DFT results

* β-Ga2O3, In–S complex (In_Ga–S_O): DFT-r2SCAN metastable transition level above valence band (+3/+2) -0.27 eV, metastable transition level above valence band (+2/+1) 0.93 eV, metastable transition level above valence band (+1/0) 0.43 eV
* Hf2O(AsO4)2 (space group C2/m): DFT-HSE06 calculated least direct gap 6.37 eV, calculated band gap with spin-orbit coupling 6.30 eV, calculated least direct gap with spin-orbit coupling 6.36 eV
* CsMnICl6 (space group C2): r²SCAN+U+rVV10 shifted to the HSE06 gap calculated onset above band gap 0.01 eV, onset of direct absorption at 10 per μm 2.03 eV, direct absorption at 589 nm 11 per μm, efficiency of an ideal solar cell 0.5 μm thick by direct absorption 31.5 %
* SrCdO2 (space group R-3m): DFT-r2SCAN energy of formation -2.1 eV/atom
* NaCl-type YbSe: vdW-DF-cx calculated band gap 0.0 eV; vs experimental value: band gap 1.35 eV (lower end of a quoted experimental range)
* CuCl2·2H2O (space group Pmna): r²SCAN+rVV10 volume 12 Å³/atom; vs experimental value: volume 12.30 Å³/atom (100 K, diffraction)
* Y2RuGeSi (space group C2/m): DFT-r2SCAN elastic constant (C11) 169 GPa, elastic constant (C12) 75.1 GPa, elastic constant (C13) 49.7 GPa, elastic constant (C22) 189 GPa, elastic constant (C23) 69.9 GPa, elastic constant (C33) 202 GPa
* Ti5VC4 (space group C2/m): DFT-r2SCAN volume 12 Å³/atom
* La2Co3Ge (space group R-3m): DFT-r2SCAN electrons per atom (filled shells, La 5d) 2.5, band centre from the Fermi level (filled shells, La 5d) -2.37 eV, electrons per atom (filled shells, La 4f) 0.2, band centre from the Fermi level (filled shells, La 4f) -1.49 eV, electrons per atom (filled shells, Co 3d) 7.7, band centre from the Fermi level (filled shells, Co 3d) -2.31 eV
* rutile SnO2 (space group P42/mnm): r²SCAN+rVV10 mean electron mass 0.22 m_e; vs experimental value: electron mass 0.3 m_e (density-of-states)
* LaBi2TaO7 (space group Imma): DFT-r2SCAN nearest neighbours (Ta–O) 1.97 Å, nearest neighbours (Bi–O) 2.32 Å, nearest neighbours (La–O) 2.34 Å
* Cu2Be2GeO5 (space group R-3m): DFT-r2SCAN (remark: the magnetic order is undecided) largest atomic moment 0.22 μB, magnetisation 0.06 T, size of the spin polarisation at Fermi level 76 %, lead of parallel spins over the best other order 0.0 meV per magnetic atom
* SrZnPF (space group P4/nmm), temp. 300 K: DFT-r2SCAN lattice thermal conductivity within one 100 nm grain (a) 4.8 W/(m K), lattice thermal conductivity within one 100 nm grain (b) 4.8 W/(m K), lattice thermal conductivity within one 100 nm grain (c) 2.6 W/(m K)
* SrYPt2P2 (space group P-3m1): DFT-r2SCAN calculated band gap with spin-orbit coupling 0.00 eV
* Y2TiMoO8 (space group I-4), holes: HSE06 with spin–orbit coupling highest power factor over relaxation time (300 K) 21 ×10¹⁰ W/(m K² s), highest power factor over relaxation time (600 K) 31 ×10¹⁰ W/(m K² s), highest power factor over relaxation time (900 K) 31 ×10¹⁰ W/(m K² s)
* In2CuMnS4 (space group I-42m), Re incorporated on the Mn sublattice, site fraction 1/4: PBEsol+DMFT largest lasting moment of a d shell in the paramagnet 4.404 μB, largest instantaneous moment of a d shell 4.458 μB
* InV4Te8 (space group F-43m): r²SCAN+rVV10 mean Bader basin volume (In) 23.4 Å³, mean Bader basin volume (V) 12.1 Å³, mean Bader basin volume (Te) 35.5 Å³
* Mg4Mo3WN8 (space group Imm2), -3% isotropic strain within the (001) plane: GW (G₀W₀@r²SCAN) calculated band gap 1.2 eV
* SrAg5 (space group P6/mmm), neutral Ag monovacancy, under silver-rich conditions, on the 2c site at fractional coordinates 1/3, 2/3, 0: DFT-r2SCAN unrelaxed formation energy 0.75 eV, change of net moment 0.0 μB
* MoVB4 (space group P6/mmm): rVV10 energy of formation -0.4 eV/atom
* DyMnGa (space group P-62m): DFT-r2SCAN resistivity times mean free path along worst axis 172 ×10⁻¹⁶ Ω m²
* Pm-3m ZrRu(110) contact to P-4m2 AlGaAs2(112) [zincblende (110)]: r²SCAN+rVV10 with HSE06 band edges (remark: this method failed a lab check: a barrier's change between two metals on one substrate) electron barrier 0.71 eV, hole barrier 1.04 eV
* As4Te4 (space group P21/c), (111) surface: r²SCAN+rVV10 surface energy 0.2 J/m2
* KLiMnBr6 (space group P312): DFT-HSE06 calculated band gap 1.2 eV
* Ca3Sn2O7 (space group Cmc2_1), temp. 600 K: DFT-r2SCAN lattice thermal conductivity within one 100 nm grain (a) 2.0 W/(m K), lattice thermal conductivity within one 100 nm grain (b) 2.4 W/(m K), lattice thermal conductivity within one 100 nm grain (c) 2.5 W/(m K)
* Zr6In2C (space group P4/mmm): DFT-r2SCAN mean Bader charge (Zr) 0.90 e, mean Bader charge (In) -1.53 e, mean Bader charge (C) -2.33 e
* rock-salt SnSe (space group Fm-3m), starting from the halite prototype: r²SCAN+rVV10 elastic Debye temperature 257.9 K; vs experimental value: SnSe (orthorhombic Pnma): Debye temperature 206 K (single crystal, calorimetric, heat capacity)
* TiVO3 (space group R32): DFT-PBEsol largest spin moment on one atom 1.391 μB
* CdBeTe2 (space group Cm), electrons: r²SCAN with spin–orbit coupling Seebeck coefficient at 300 K (doping 1e+18 per cm³) -491 μV/K, Seebeck coefficient at 300 K (doping 1e+19 per cm³) -307 μV/K, Seebeck coefficient at 300 K (doping 1e+20 per cm³) -148 μV/K, Seebeck coefficient at 300 K (doping 1e+21 per cm³) -50 μV/K
* amorphous Hf82Sc12Si6 oxynitride with 30% N: r²SCAN+rVV10 (remark: a learned potential made the glass; this method failed its lab check; its conductivities tend to be low) Allen-Feldman thermal conductivity (600 K) 0.940 W/(m K)
* Na3MnPu3S8 (space group R-3m): DFT-HSE06 calculated least direct gap 0.37 eV
* Sm3Si6N11 (space group P4bm), (101) facet: DFT-r2SCAN surface energy 2.2 J/m2